Computed values

With r2SCAN+rVV10, we obtain for a Mg (0001) coating on anti-CdI2-structured Ta2C (01−11) a work of separation of 2.52 J m-2, an adhesion energy Wad (capped at twice the metal's surface energy) of 1.33 J m-2, an equilibrium contact angle of 0 degrees and a vertical distance across the interface of 2.21 angstrom.
With WC, we obtain for La2AuSi2 (C2/m, #12) a volume of 23.7 A^3/atom.
Calculations on Zr4CO (P2/m) with PBEsol (remark: without LO-TO splitting) yield a top zone-centre optical mode of 588 cm-1.
Calculations on La6Au2PN (P21/c, #14) with r2SCAN+rVV10 yield a volume of 28.0 A^3/atom.
Calculations on an Al antisite on the In site in InAl3P4 (P-43m, #215) (in the growth limit that most favours this defect) with r2SCAN with HSE06 band edges yield a formation energy with the Fermi level at midgap of -0.06 eV.
Calculations on L12-ordered CoPt3 ((001) in-plane biaxial strain of +3%) with r2SCAN yield a lowest zone-centre optic mode frequency (negative when imaginary) of 93.02 cm-1.
Calculations on LaYCo2Si4 (Amm2, #38) with r2SCAN yield a 3d-projected electron count per Co site in the occupied bands of 8.0, an EF-referenced center of mass of the occupied Co 3d partial DOS of -1.65 eV, a 3p-projected electron count per Si site in the occupied bands of 2.9 and an EF-referenced center of mass of the occupied Si 3p partial DOS of -3.36 eV.
With anisotropic Eliashberg theory in r2SCAN, we obtain for BaPdCd2 (Cmcm) a Tc (anisotropic Eliashberg, r2SCAN, any SOC correction included) of 0.2 K.
With HSE06, we obtain for Mn2CrGeS6 (R3) (+3% uniaxial strain along [0001]) a computed E_gap of 0.00 eV.
Calculations on a (0001)-oriented Zr5Pb3 surface (P63/mcm, #193) with r2SCAN yield a γ_surf of 1.36 J m-2.
Calculations on Cu3PSe4 (copper selenophosphate) (P-43m, #215) with r2SCAN yield a volume of 20.5 A^3/atom. As measured, Cu3PSe4 (Pmn21) has a volume of 20.45 Å³/atom (diffraction).
With PBEsol, we obtain for Ir2MnGa (P4/mmm, #123) (fixed Ir2ZnGa cell) (remark: without LO-TO splitting) a top zone-centre optical mode of 287 cm-1.
Calculations on Zn(OH)F (Pnma) with r2SCAN yield a mean atoms-in-molecules (AIM) basin volume for Zn of 8.9 Å3, a mean atoms-in-molecules (AIM) basin volume for O of 13.6 Å3, a mean atoms-in-molecules (AIM) basin volume for H of 1.9 Å3 and a mean atoms-in-molecules (AIM) basin volume for F of 13.0 Å3.
With r2SCAN+U, we obtain for Cs2PuI6 (Fm-3m) an electric field gradient Vzz at Cs of 0.54 ×10²¹ V/m², a (Vxx − Vyy)/Vzz at the Cs site of 0.01, a Cs quadrupolar coupling magnitude of 0.044 MHz, a highest zero-field quadrupole resonance frequency of the Cs nuclei of 0.010 MHz, an electric field gradient Vzz at I of 15.9 ×10²¹ V/m² and a (Vxx − Vyy)/Vzz at the I site of 0.10.
With r2SCAN, we obtain for N substituting for C (next to 6 Ti) in Ta2Ti3C5 (R-3m, #166) (site fraction 1/20) a density of states within about 0.4 eV of the Fermi energy of 0.259 states/eV per atom.
Calculations on a N vacancy in C10H16N2O7 (P1, #1) (1a site at x = 0.05, y = 0.52, z = 0.8, in equilibrium with the competing phases the host would decompose into) with r2SCAN+rVV10 with HSE06 band edges yield a formation energy with the Fermi level at midgap of 1.33 eV.